DFT results

Mg8CuGa2 [C2/m, No. 12] by r2SCAN => energy above the ground-state hull 45 meV/atom, cohesive energy (E_coh) 2.19 eV atom⁻¹, total density of states (TDOS) at EF 0.32 per eV per atom, Sommerfeld parameter γ from the bare DOS at EF 8.4 mJ/(mol K²), mass density 3.04 g/cm^3
La3Ag4Zn2 [C2/m, No. 12] by r2SCAN => energy above the ground-state hull 6 meV/atom, cohesive energy (E_coh) 3.24 eV atom⁻¹, total density of states (TDOS) at EF 0.70 per eV per atom, Sommerfeld parameter γ from the bare DOS at EF 14.85 mJ/(mol K²), mass density 7.54 g/cm^3
Pt2Ni2CuRu3 [Fmmm], +2% biaxial strain in the (001) plane by PBEsol+DMFT => γel 46.424 mJ/(mol K²)
AgRhF6 [P21/c] by r2SCAN => entropy of lattice vibrations at 50 K 26.4 J/(mol K), entropy of lattice vibrations at 100 K 71.2 J/(mol K), entropy of lattice vibrations at 200 K 150.4 J/(mol K), entropy of lattice vibrations at 298 K 212.0 J/(mol K), entropy of lattice vibrations at 600 K 338.4 J/(mol K), entropy of lattice vibrations at 1000 K 436.8 J/(mol K)
Na2Zn(PO4)(OH) [P21/c] by r2SCAN => entropy of lattice vibrations at 50 K 16 J/(mol K), entropy of lattice vibrations at 100 K 56 J/(mol K), entropy of lattice vibrations at 200 K 133 J/(mol K), entropy of lattice vibrations at 298 K 194 J/(mol K), entropy of lattice vibrations at 600 K 329 J/(mol K), entropy of lattice vibrations at 1000 K 443 J/(mol K)
Mg3NiGa3Ge2 [P-62m, No. 189] by r2SCAN => energy above the ground-state hull 73 meV/atom, cohesive energy (E_coh) 3.12 eV atom⁻¹, total density of states (TDOS) at EF 0.16 per eV per atom, Sommerfeld parameter γ from the bare DOS at EF 3.33 mJ/(mol K²), mass density 5.32 g/cm^3
Ba5Nb4O15 [P-3m1] by r2SCAN => volume V at T = 300 K 14.62 Å³ per atom, crystal density (300 K) 6.15 g/cm^3, static bulk modulus B0 121 GPa, bulk modulus at 0 K 118 GPa, bulk modulus at 300 K 114 GPa, Cp at 300 K 497 J/(mol K); vs experimental value: volume = 14.28 Å³/atom (298 K, diffraction)
InGaPSb [P222_1, No. 17] by PET-OMAD-S (machine-learned potential) => minimum optical phonon frequency ω_min at the Γ point (imaginary modes negative) 46.08 1/cm, mean linear thermal expansivity at 300 K 5.272 ×10⁻⁶ K⁻¹, thermodynamic Grüneisen parameter γth at 300 K 0.611, Cp(300 K) 93.56 J/(mol K), entropy at 298.15 K 146.08 J/(mol K)
TiGe2 [P6222] by PBEsol+DMFT => γel 3.654 mJ/(mol K²)
Ba2SrF8 [C2/m, No. 12] by r2SCAN => entropy of lattice vibrations at 50 K 34 J/(mol K), entropy of lattice vibrations at 100 K 112 J/(mol K), entropy of lattice vibrations at 200 K 250 J/(mol K), entropy of lattice vibrations at 298 K 346 J/(mol K), entropy of lattice vibrations at 600 K 530 J/(mol K), entropy of lattice vibrations at 1000 K 669 J/(mol K)
Rh2Co3 [I4/mmm, No. 139] by PBEsol+DMFT => γel 63.40 mJ/(mol K²)
Pd2Cu [P6_3/mmc, No. 194] by PBEsol+DMFT => γel 9.450 mJ/(mol K²)
BaPd2Ga [R-3m, No. 166] by PBEsol+DMFT => γel 4.500 mJ/(mol K²)
Ba6AgIn5 [Cmmm, No. 65] by r2SCAN => energy above the ground-state hull 54 meV/atom, cohesive energy (E_coh) 2.73 eV atom⁻¹, total density of states (TDOS) at EF 0.68 per eV per atom, Sommerfeld parameter γ from the bare DOS at EF 19.1 mJ/(mol K²), mass density 5.48 g/cm^3
TaV2Pt8 [C2/m] by r2SCAN => energy above the ground-state hull 36 meV/atom, cohesive energy (E_coh) 6.31 eV atom⁻¹, total density of states (TDOS) at EF 0.77 per eV per atom, Sommerfeld parameter γ from the bare DOS at EF 20.0 mJ/(mol K²), mass density 18.46 g/cm^3, ΔHf (incl. SOC) -0.586 eV atom⁻¹
tellurium dioxide (TeO2) [P-42_1m, No. 113], element: O by harmonic phonons in HSE06+D3 (as a correction to r²SCAN+rVV10's) => upper-to-lower edge frequency ratio of the lowest phonon band gap (HSE06, 1 if no gap) 1.04, HSE06 zero-point energy 63.0 meV/atom, vibrational entropy at 298 K (HSE06) 71.7 J/(mol K), isochoric phonon heat capacity at 298 K (harmonic, HSE06 hybrid functional) 57.9 J/(mol K), average O phonon frequency (HSE06) 419 1/cm, O mean force constant ⟨F⟩ from HSE06 213 N/m; vs experimental value: TeO2 (P41212): heat capacity = 15.89 cal/(mol K) (298 K); TeO2 (tetragonal, P41212): standard entropy = 70.1 J/(mol K) (298 K)